Calculated properties

triclinic Ga5Al2As2Sb5 [P1, #1] / HISS / calculated maximum gap around the Fermi energy: 1.127 eV / calculated HOMO-LUMO gap: 1.127 eV
InAlSb2 [Pm] / DFT-HSE06 / calculated maximum gap around the Fermi energy: 1.228 eV / calculated HOMO-LUMO gap: 1.228 eV
tetragonal AlAs [P42/mnm, #136], germanium incorporated on the arsenic sublattice (Ge_{As}), 1 in 16 / SOGGA / calculated maximum gap around the Fermi energy: 1.007 eV / calculated HOMO-LUMO gap: 0.000 eV [measured: undoped AlAs (zincblende, F-43m): band gap = 2.15 eV (298 K)]
monoclinic LaAlTa2O8 [Cm, #8] / DFT-HSE06 / calculated maximum gap around the Fermi energy: 4.971 eV / calculated HOMO-LUMO gap: 4.971 eV
orthorhombic ordered In0.5Ga0.5P0.75As0.25 [Fmm2, #42], aluminum incorporated on the gallium sublattice (Al_{Ga}), 1 in 8 / r²SCAN+D3(BJ)-ATM / calculated maximum gap around the Fermi energy: 1.203 eV / calculated HOMO-LUMO gap: 1.203 eV
CsRb₃K₂Bi₂ [P3m1, no. 156], neutral K on the Rb site (next to 4 Bi, 1 Cs, 3 K and 3 Rb), cell size N_atoms = 32 / LC-ωPBE / calculated maximum gap around the Fermi energy: 4.322 eV / calculated HOMO-LUMO gap: 4.322 eV
arsenopyrite-type IrN2, oxygen incorporated on the nitrogen sublattice (O_{N}) (site 2 of 2), 1 in 24 / MS1 / calculated maximum gap around the Fermi energy: 0.400 eV / calculated HOMO-LUMO gap: 0.000 eV
orthorhombic AgAlO2, lithium incorporated on the aluminum sublattice (Li_{Al}), 1 in 8 / DFT-PBEsol (remark: doubtful: the moment doesn't fit the electron count, so bands are partly filled on this k-mesh) / calculated maximum gap around the Fermi energy: 0.764 eV / calculated HOMO-LUMO gap: 0.000 eV [measured: undoped AgAlO2 (Pna21): band gap = 2.83 eV]